formula & space group & system & theory & remark & result & measured \\
\hline
Os & P63/mmc & - & r2SCAN & - & DOS near E$_F$ (about ±0.2 eV) 0.573 states/eV per atom; average band velocity magnitude at E$_F$ 8.195 10⁵ m/s & - \\
A15 V$_3$Co & - & - & r2SCAN & doubtful & DOS near E$_F$ (about ±0.2 eV) 0.624 states/eV per atom & - \\
Ba & Im-3m & -2.4% uniaxial strain along [111] & PBEsol & - & DOS near E$_F$ (about ±0.2 eV) 1.218 states/eV per atom; average band velocity magnitude at E$_F$ 4.000 10⁵ m/s; polarization-averaged intraband plasma energy 3.109 eV; ħω_p,ab 3.123 eV; free-carrier plasma energy in the c direction 3.081 eV; orientationally averaged ρλ figure of merit 21.93 10⁻¹⁶ Ω m² & - \\
LaPd2 & P6/mmm & - & r2SCAN+SOC & - & DOS near E$_F$ (about ±0.2 eV) 0.553 states/eV per atom; average band velocity magnitude at E$_F$ 4.564 10⁵ m/s & - \\
zirconium niobium nitride (Zr$_3$NbN$_4$) & #221 & - & PBE & - & DOS near E$_F$ (about ±0.2 eV) 0.413 states/eV per atom & - \\
HfMoSi & P3m1 & - & revPBE & - & DOS near E$_F$ (about ±0.2 eV) 0.518 states/eV per atom; average band velocity magnitude at E$_F$ 4.230 10⁵ m/s & - \\
fluorite-type CoSi$_2$ & - & - & SCAN & - & DOS near E$_F$ (about ±0.2 eV) 0.319 states/eV per atom; average band velocity magnitude at E$_F$ 7.975 10⁵ m/s & - \\
copper arsenide (CuAs$_2$) & #58 & - & PW91 & - & DOS near E$_F$ (about ±0.2 eV) 0.429 states/eV per atom & - \\
tantalum nitride (TaN) & #194 & - & PBEsol & - & DOS near E$_F$ (about ±0.2 eV) 0.167 states/eV per atom; average band velocity magnitude at E$_F$ 4.414 10⁵ m/s; polarization-averaged intraband plasma energy 3.032 eV; ħω_p,ab 2.701 eV; free-carrier plasma energy in the c direction 3.604 eV; orientationally averaged ρλ figure of merit 26.28 10⁻¹⁶ Ω m² & - \\
TaTiGe$_2$Si$_2$ & #22 & - & PW91 & - & DOS near E$_F$ (about ±0.2 eV) 0.303 states/eV per atom & - \\
CsCl-type MgAu & - & -1.6% uniaxial strain along [001] & PBEsol & - & DOS near E$_F$ (about ±0.2 eV) 0.272 states/eV per atom; average band velocity magnitude at E$_F$ 13.07 10⁵ m/s; polarization-averaged intraband plasma energy 8.837 eV; ħω_p,ab 8.849 eV; free-carrier plasma energy in the c direction 8.812 eV; orientationally averaged ρλ figure of merit 8.691 10⁻¹⁶ Ω m² & - \\
hafnium niobium nitride (HfNb$_2$N$_3$) & #139 & +2% uniaxial strain along [001], other dimensions held & PBEsol & - & DOS near E$_F$ (about ±0.2 eV) 0.360 states/eV per atom; energy relative to the unstrained structure 6.946 meV per atom; uniaxial stress (tension positive) 9.990 GPa & - \\
In & I4/mmm & at 0.5 GPa & WC & - & DOS near E$_F$ (about ±0.2 eV) 0.447 states/eV per atom; average band velocity magnitude at E$_F$ 15.20 10⁵ m/s; polarization-averaged intraband plasma energy 10.67 eV; ħω_p,ab 10.82 eV; free-carrier plasma energy in the c direction 10.35 eV; orientationally averaged ρλ figure of merit 7.048 10⁻¹⁶ Ω m² & In (I4/mmm) at ambient pressure: plasma energy = 10.9 eV (unrestricted Drude plus two-Lorentz fit) \\
ruthenium sulfide (RuS$_2$) & #136 & - & PBE & - & DOS near E$_F$ (about ±0.2 eV) 0.393 states/eV per atom & - \\
B2 NiAl & #221 & - & PBEsol & - & DOS near E$_F$ (about ±0.2 eV) 0.417 states/eV per atom; average band velocity magnitude at E$_F$ 7.299 10⁵ m/s; Voigt–Reuss–Hill shear modulus 77.96 GPa; VRH-averaged elastic modulus E 203.5 GPa; elastic stiffness constant C$_{11}$ 222.5 GPa; elastic stiffness constant C$_{12}$ 149.7 GPa & shear modulus = 70 GPa (single crystal, aggregate average of measured single-crystal constants), Young's modulus = 206 GPa (B2), C11 = 212 GPa (B2, single crystal, 298 K), C12 = 137 GPa \\
europium magnesium oxide (Eu$_2$MgO$_3$) & #71 & - & PBEsol & - & DOS near E$_F$ (about ±0.2 eV) 0.558 states/eV per atom; spin polarization P close to the Fermi level 92.11 %; maximum atom-resolved spin moment 6.590 Bohr magnetons & - \\
diamond cubic Sn & - & +4.5% biaxial strain in the (001) plane & PBEsol & - & DOS near E$_F$ (about ±0.2 eV) 0.118 states/eV per atom; Voigt–Reuss–Hill shear modulus 20.24 GPa; VRH-averaged elastic modulus E 50.82 GPa; energy relative to the unstrained structure 22.38 meV per atom; ⟨σ$_∥$⟩ (tension positive) 2.255 GPa; ν (Hill average) 0.255 & unstrained Sn (I41/amd): Poisson's ratio = 0.36; unstrained Sn (tetragonal, I41/amd): shear modulus = 20.4 GPa (polycrystal); unstrained Sn (β (tetragonal), I41/amd): Young's modulus = 44 GPa \\
rock-salt NbC & Fm-3m & - & PBEsol & - & DOS near E$_F$ (about ±0.2 eV) 0.361 states/eV per atom; average band velocity magnitude at E$_F$ 8.190 10⁵ m/s; polarization-averaged intraband plasma energy 7.586 eV; orientationally averaged ρλ figure of merit 7.063 10⁻¹⁶ Ω m² & - \\
hcp Ag & P63/mmc & +1% uniaxial strain along [1-100] & PBE & - & DOS near E$_F$ (about ±0.2 eV) 0.288 states/eV per atom; average band velocity magnitude at E$_F$ 12.96 10⁵ m/s & - \\
LaRu$_2$ intermetallic & #227 & on the lattice of LaAl2 & PBE & - & DOS near E$_F$ (about ±0.2 eV) 1.730 states/eV per atom & - \\
titanium aluminum nitride (TiAlN$_2$) & #129 & - & optB86b-vdW & - & DOS near E$_F$ (about ±0.2 eV) 0.198 states/eV per atom & - \\
D022 TiAl$_3$ & - & - & PBE & - & DOS near E$_F$ (about ±0.2 eV) 0.438 states/eV per atom; average band velocity magnitude at E$_F$ 4.617 10⁵ m/s & - \\
tungsten silicide (WSi) & #221 & - & WC & - & DOS near E$_F$ (about ±0.2 eV) 1.086 states/eV per atom; average band velocity magnitude at E$_F$ 4.667 10⁵ m/s & - \\
In$_2$PSb & #160 & - & LAK & - & DOS near E$_F$ (about ±0.2 eV) 0.013 states/eV per atom & - \\